First-principles data

Rb3AsO4 (space group Pnma) by DFT-r2SCAN => one-dimensional rms displacement of Rb atoms at 0 K 0.052 Å, one-dimensional rms displacement of As atoms at 0 K 0.040 Å, one-dimensional rms displacement of O atoms at 0 K 0.073 Å
hexagonal LiI (space group P63/mmc) by DFT-r2SCAN => ε∞ (r2SCAN) 3.91; vs experiment: LiI (Fm-3m): electronic permittivity 3.8 (tabulated)